Computed values

Task: estimate the HSE06 result for Cl2 O1 Pd2 (space group I4₁/amd).
Answer: theoretical maximum gap around the Fermi energy 2.493 eV and theoretical E_LUMO − E_HOMO 2.493 eV

Q: What does HISS give for neutral O in an interstitial position in Ge1 Si2 Sn3 (space group I4̄m2) (30-atom cell) (remark: doubtful: the k-mesh, or the interpolation on it, may be too coarse)?
A: The theoretical maximum gap around the Fermi energy is 1.172 eV and the theoretical E_LUMO − E_HOMO is 1.172 eV.

Task: estimate the HSE06 result for Sn-site W in stannite-type Cu₂CdSnSe₄ (1 in 4).
Answer: theoretical maximum gap around the Fermi energy 0.493 eV, theoretical E_LUMO − E_HOMO 0.493 eV, total spin moment per cell 2 μB and maximum site-projected spin moment 1.310 μB
When undoped Cu2CdSnSe4 (I-42m) is measured, the band gap is 0.89 eV.

Task: estimate the HSE06 result for a neutral Ga vacancy (site 3 of 6) in Al1 Ga6 N7 (space group Cm) (28-atom cell) (remark: doubtful: the moment doesn't fit the electron count, so bands are partly filled on this k-mesh).
Answer: theoretical maximum gap around the Fermi energy 1.343 eV, theoretical E_LUMO − E_HOMO 0.000 eV, total spin moment per cell 2 μB and maximum site-projected spin moment 0.664 μB